Simulation summary

BaPbHgF<sub>6</sub> in P-6, #174 by r2SCAN, harmonic → upper-to-lower edge frequency ratio of the lowest phonon band gap (r2SCAN, 1 if no gap) 1, zero-point vibrational energy (ZPVE) from the r2SCAN meta-GGA 31.6 meV per atom, lattice vibrational entropy (r2SCAN, T = 298 K) 317.7 J/(mol K)
PbO in Pmn2<sub>1</sub>, #31 by r2SCAN+rVV10, harmonic → upper-to-lower edge frequency ratio of the lowest phonon band gap (r2SCAN, 1 if no gap) 1, zero-point vibrational energy (ZPVE) from the r2SCAN meta-GGA 38.0 meV per atom, lattice vibrational entropy (r2SCAN, T = 298 K) 69.6 J/(mol K) [experiment: PbO (phase not stated): standard entropy 67.78 J/(mol K) (298 K)]
antiperovskite Sr<sub>3</sub>SbN, element: Sr by r2SCAN, harmonic → upper-to-lower edge frequency ratio of the lowest phonon band gap (r2SCAN, 1 if no gap) 1.11, zero-point vibrational energy (ZPVE) from the r2SCAN meta-GGA 27.7 meV per atom, lattice vibrational entropy (r2SCAN, T = 298 K) 195.5 J/(mol K), harmonic heat capacity at 298 K by r2SCAN 117.5 J/(mol K), average vibrational frequency of Sr (r2SCAN) 109 1/cm, r2SCAN rms vibrational amplitude of Sr per Cartesian direction at 298 K 0.115 Å
Na<sub>3</sub>In<sub>4</sub>Te<sub>8</sub> in P422, #89, element: Na, at: M by r2SCAN+rVV10, harmonic → upper-to-lower edge frequency ratio of the lowest phonon band gap (r2SCAN, 1 if no gap) 1, zero-point vibrational energy (ZPVE) from the r2SCAN meta-GGA 17.6 meV per atom, lattice vibrational entropy (r2SCAN, T = 298 K) 728 J/(mol K), lowest phonon frequency at the M point (r2SCAN, negative if imaginary) 11 1/cm, average vibrational frequency of Na (r2SCAN) 88 1/cm, average force constant of the Na atoms from the r2SCAN meta-GGA 11 N/m
Ru<sub>2</sub>CdTe in Fm-3m, #225, element: Te by r2SCAN, harmonic → upper-to-lower edge frequency ratio of the lowest phonon band gap (r2SCAN, 1 if no gap) 1.09, zero-point vibrational energy (ZPVE) from the r2SCAN meta-GGA 25.2 meV per atom, lattice vibrational entropy (r2SCAN, T = 298 K) 149.6 J/(mol K), harmonic heat capacity at 298 K by r2SCAN 96.0 J/(mol K), average vibrational frequency of Te (r2SCAN) 122 1/cm, r2SCAN rms vibrational amplitude of Te per Cartesian direction at 298 K 0.072 Å
BaCu2S2 in I4/mmm, element: Cu by r2SCAN+rVV10, harmonic → upper-to-lower edge frequency ratio of the lowest phonon band gap (r2SCAN, 1 if no gap) 1.17, zero-point vibrational energy (ZPVE) from the r2SCAN meta-GGA 27.4 meV per atom, lattice vibrational entropy (r2SCAN, T = 298 K) 190.5 J/(mol K), harmonic heat capacity at 298 K by r2SCAN 118.5 J/(mol K), average vibrational frequency of Cu (r2SCAN) 99 1/cm, r2SCAN rms vibrational amplitude of Cu per Cartesian direction at 298 K 0.129 Å
LiSr2Mg2N3 in P3m1 by r2SCAN+rVV10, harmonic → upper-to-lower edge frequency ratio of the lowest phonon band gap (r2SCAN, 1 if no gap) 1, zero-point vibrational energy (ZPVE) from the r2SCAN meta-GGA 57.7 meV per atom, lattice vibrational entropy (r2SCAN, T = 298 K) 169.6 J/(mol K)
Ti<sub>4</sub>Ga<sub>3</sub> in P6/mmm, #191 by r2SCAN, harmonic → upper-to-lower edge frequency ratio of the lowest phonon band gap (r2SCAN, 1 if no gap) 1, zero-point vibrational energy (ZPVE) from the r2SCAN meta-GGA 37.9 meV per atom, lattice vibrational entropy (r2SCAN, T = 298 K) 192.5 J/(mol K)
Zn<sub>2</sub>(Se<sub>2</sub>O<sub>4</sub>)(SeO<sub>3</sub>) in P1, #1 by r2SCAN+rVV10, harmonic → upper-to-lower edge frequency ratio of the lowest phonon band gap (r2SCAN, 1 if no gap) 1.09, zero-point vibrational energy (ZPVE) from the r2SCAN meta-GGA 62.3 meV per atom, lattice vibrational entropy (r2SCAN, T = 298 K) 295 J/(mol K)
willemite-II Si<sub>3</sub>N<sub>4</sub> in I-43d, #220 by r2SCAN, harmonic → upper-to-lower edge frequency ratio of the lowest phonon band gap (r2SCAN, 1 if no gap) 1.19, zero-point vibrational energy (ZPVE) from the r2SCAN meta-GGA 115.6 meV per atom, lattice vibrational entropy (r2SCAN, T = 298 K) 56.7 J/(mol K) [experiment: Si3N4 (phase not stated): standard entropy 64.2 J/(mol K) (298.15 K)]
AgScS<sub>2</sub> in R-3m, #166 by r2SCAN, harmonic → upper-to-lower edge frequency ratio of the lowest phonon band gap (r2SCAN, 1 if no gap) 1, zero-point vibrational energy (ZPVE) from the r2SCAN meta-GGA 31.2 meV per atom, lattice vibrational entropy (r2SCAN, T = 298 K) 149.2 J/(mol K)
TiO<sub>2</sub>-II by r2SCAN, harmonic → upper-to-lower edge frequency ratio of the lowest phonon band gap (r2SCAN, 1 if no gap) 1.01, zero-point vibrational energy (ZPVE) from the r2SCAN meta-GGA 73.0 meV per atom, lattice vibrational entropy (r2SCAN, T = 298 K) 47.1 J/(mol K) [experiment: standard entropy 46.5 J/(mol K) (polycrystal, 298.15 K, relaxation calorimetry)]
Li<sub>5</sub>O(OH)<sub>3</sub> in Ama2, #40 by r2SCAN, harmonic → upper-to-lower edge frequency ratio of the lowest phonon band gap (r2SCAN, 1 if no gap) 1.04, zero-point vibrational energy (ZPVE) from the r2SCAN meta-GGA 134.2 meV per atom, lattice vibrational entropy (r2SCAN, T = 298 K) 148 J/(mol K)
Nowotny–Juza LiZnP by r2SCAN, harmonic → upper-to-lower edge frequency ratio of the lowest phonon band gap (r2SCAN, 1 if no gap) 1.37, zero-point vibrational energy (ZPVE) from the r2SCAN meta-GGA 47.7 meV per atom, lattice vibrational entropy (r2SCAN, T = 298 K) 73.2 J/(mol K)
orthorhombic perovskite HoTiO<sub>3</sub>, element: O by r2SCAN, harmonic → upper-to-lower edge frequency ratio of the lowest phonon band gap (r2SCAN, 1 if no gap) 1, zero-point vibrational energy (ZPVE) from the r2SCAN meta-GGA 61.1 meV per atom, lattice vibrational entropy (r2SCAN, T = 298 K) 100.5 J/(mol K), mean vibrational frequency of the oxygen atoms calculated with r2SCAN 406 1/cm, average force constant of the O atoms from the r2SCAN meta-GGA 168 N/m, r2SCAN rms vibrational amplitude of O per Cartesian direction at 0 K 0.0547 Å
ZrTeSe in P3m1, #156, at: A by r2SCAN+rVV10, harmonic → upper-to-lower edge frequency ratio of the lowest phonon band gap (r2SCAN, 1 if no gap) 1, zero-point vibrational energy (ZPVE) from the r2SCAN meta-GGA 24.1 meV per atom, lattice vibrational entropy (r2SCAN, T = 298 K) 117.6 J/(mol K), lowest phonon at A (negative if imaginary) by r2SCAN 24 cm⁻¹
LiCuF<sub>4</sub> in Cmmm, #65 by harmonic phonons (r2SCAN, with PBEsol's Born charges) → upper-to-lower edge frequency ratio of the lowest phonon band gap (r2SCAN, 1 if no gap) 1, zero-point vibrational energy (ZPVE) from the r2SCAN meta-GGA 58.2 meV per atom, lattice vibrational entropy (r2SCAN, T = 298 K) 123.0 J/(mol K), harmonic heat capacity at 298 K by r2SCAN 121.8 J/(mol K)
LaAu3In4 in P4/mmm, element: La by r2SCAN, harmonic → upper-to-lower edge frequency ratio of the lowest phonon band gap (r2SCAN, 1 if no gap) 1, zero-point vibrational energy (ZPVE) from the r2SCAN meta-GGA 17.5 meV per atom, lattice vibrational entropy (r2SCAN, T = 298 K) 384.8 J/(mol K), average vibrational frequency of La (r2SCAN) 67 1/cm, average force constant of the La atoms from the r2SCAN meta-GGA 38 N/m, r2SCAN rms vibrational amplitude of La per Cartesian direction at 0 K 0.0439 Å
Bi<sub>3</sub>O<sub>4</sub>Br in P4/mmm, #123 by r2SCAN+rVV10, harmonic → upper-to-lower edge frequency ratio of the lowest phonon band gap (r2SCAN, 1 if no gap) 1, zero-point vibrational energy (ZPVE) from the r2SCAN meta-GGA 41.4 meV per atom, lattice vibrational entropy (r2SCAN, T = 298 K) 252.0 J/(mol K), harmonic heat capacity at 298 K by r2SCAN 176.0 J/(mol K)
RbSrCaCl5 in Ima2 by r2SCAN+rVV10, harmonic → upper-to-lower edge frequency ratio of the lowest phonon band gap (r2SCAN, 1 if no gap) 1, zero-point vibrational energy (ZPVE) from the r2SCAN meta-GGA 25.9 meV per atom, lattice vibrational entropy (r2SCAN, T = 298 K) 305.6 J/(mol K)
TiTeS in P-3m1 by r2SCAN+rVV10, harmonic → upper-to-lower edge frequency ratio of the lowest phonon band gap (r2SCAN, 1 if no gap) 1, zero-point vibrational energy (ZPVE) from the r2SCAN meta-GGA 32.8 meV per atom, lattice vibrational entropy (r2SCAN, T = 298 K) 98.4 J/(mol K), harmonic heat capacity at 298 K by r2SCAN 69.9 J/(mol K)
HoMnO3 in Pnma, element: O by harmonic phonons (r2SCAN, with PBEsol+U's Born charges) → upper-to-lower edge frequency ratio of the lowest phonon band gap (r2SCAN, 1 if no gap) 1, zero-point vibrational energy (ZPVE) from the r2SCAN meta-GGA 62.3 meV per atom, lattice vibrational entropy (r2SCAN, T = 298 K) 100.0 J/(mol K), harmonic heat capacity at 298 K by r2SCAN 98.0 J/(mol K), mean vibrational frequency of the oxygen atoms calculated with r2SCAN 419 1/cm, average force constant of the O atoms from the r2SCAN meta-GGA 181 N/m [experiment: HoMnO3 (P63cm): heat capacity 105.7 J/(mol K) (298 K, one fit to own DSC data)]
Fr<sub>2</sub>PdBr<sub>4</sub> in I4/mmm, #139 by r2SCAN+rVV10, harmonic → upper-to-lower edge frequency ratio of the lowest phonon band gap (r2SCAN, 1 if no gap) 1.45, zero-point vibrational energy (ZPVE) from the r2SCAN meta-GGA 17.1 meV per atom, lattice vibrational entropy (r2SCAN, T = 298 K) 362.6 J/(mol K)
NaLuF<sub>4</sub> in I4<sub>1</sub>/amd, #141 by r2SCAN, harmonic → upper-to-lower edge frequency ratio of the lowest phonon band gap (r2SCAN, 1 if no gap) 1, zero-point vibrational energy (ZPVE) from the r2SCAN meta-GGA 46.9 meV per atom, lattice vibrational entropy (r2SCAN, T = 298 K) 148.8 J/(mol K), harmonic heat capacity at 298 K by r2SCAN 130.2 J/(mol K)
PbSbO2I in Cmcm, element: Sb by r2SCAN+rVV10, harmonic → upper-to-lower edge frequency ratio of the lowest phonon band gap (r2SCAN, 1 if no gap) 1.04, zero-point vibrational energy (ZPVE) from the r2SCAN meta-GGA 37.9 meV per atom, lattice vibrational entropy (r2SCAN, T = 298 K) 176.0 J/(mol K), average vibrational frequency of Sb (r2SCAN) 155 1/cm, average force constant of the Sb atoms from the r2SCAN meta-GGA 236 N/m, r2SCAN rms vibrational amplitude of Sb per Cartesian direction at 0 K 0.036 Å
NaVMoO<sub>6</sub> in P3, #143 by r2SCAN, harmonic → upper-to-lower edge frequency ratio of the lowest phonon band gap (r2SCAN, 1 if no gap) 1.02, zero-point vibrational energy (ZPVE) from the r2SCAN meta-GGA 73.2 meV per atom, lattice vibrational entropy (r2SCAN, T = 298 K) 172.8 J/(mol K)
LuScRh<sub>2</sub> in Fm-3m, #225 by r2SCAN, harmonic → upper-to-lower edge frequency ratio of the lowest phonon band gap (r2SCAN, 1 if no gap) 1.26, zero-point vibrational energy (ZPVE) from the r2SCAN meta-GGA 27.3 meV per atom, lattice vibrational entropy (r2SCAN, T = 298 K) 143.2 J/(mol K)
TlPaOCl<sub>4</sub> in C2/m, #12 by r2SCAN+rVV10, harmonic → upper-to-lower edge frequency ratio of the lowest phonon band gap (r2SCAN, 1 if no gap) 1.3, zero-point vibrational energy (ZPVE) from the r2SCAN meta-GGA 29.0 meV per atom, lattice vibrational entropy (r2SCAN, T = 298 K) 291.2 J/(mol K)
Heusler Rh<sub>2</sub>CuSn, element: Sn by r2SCAN, harmonic → upper-to-lower edge frequency ratio of the lowest phonon band gap (r2SCAN, 1 if no gap) 1, zero-point vibrational energy (ZPVE) from the r2SCAN meta-GGA 29.3 meV per atom, lattice vibrational entropy (r2SCAN, T = 298 K) 135.6 J/(mol K), average vibrational frequency of Sn (r2SCAN) 161 1/cm, average force constant of the Sn atoms from the r2SCAN meta-GGA 204 N/m, r2SCAN rms vibrational amplitude of Sn per Cartesian direction at 0 K 0.0327 Å
BeCN<sub>2</sub> in Cmc2<sub>1</sub>, #36 by r2SCAN, harmonic → upper-to-lower edge frequency ratio of the lowest phonon band gap (r2SCAN, 1 if no gap) 1.02, zero-point vibrational energy (ZPVE) from the r2SCAN meta-GGA 143.0 meV per atom, lattice vibrational entropy (r2SCAN, T = 298 K) 26.0 J/(mol K)
Cs<sub>2</sub>Na<sub>2</sub>BaSb<sub>2</sub> in R-3m, #166, element: Ba by r2SCAN+rVV10, harmonic → upper-to-lower edge frequency ratio of the lowest phonon band gap (r2SCAN, 1 if no gap) 1.36, zero-point vibrational energy (ZPVE) from the r2SCAN meta-GGA 16.4 meV per atom, lattice vibrational entropy (r2SCAN, T = 298 K) 350.0 J/(mol K), average vibrational frequency of Ba (r2SCAN) 64 1/cm, average force constant of the Ba atoms from the r2SCAN meta-GGA 42 N/m, r2SCAN rms vibrational amplitude of Ba per Cartesian direction at 0 K 0.0486 Å
TlBiTe<sub>2</sub> in R-3m, #166, element: Tl by r2SCAN+rVV10, harmonic → upper-to-lower edge frequency ratio of the lowest phonon band gap (r2SCAN, 1 if no gap) 1, zero-point vibrational energy (ZPVE) from the r2SCAN meta-GGA 13.1 meV per atom, lattice vibrational entropy (r2SCAN, T = 298 K) 217.6 J/(mol K), average vibrational frequency of Tl (r2SCAN) 43 1/cm, average force constant of the Tl atoms from the r2SCAN meta-GGA 25 N/m, r2SCAN rms vibrational amplitude of Tl per Cartesian direction at 0 K 0.0454 Å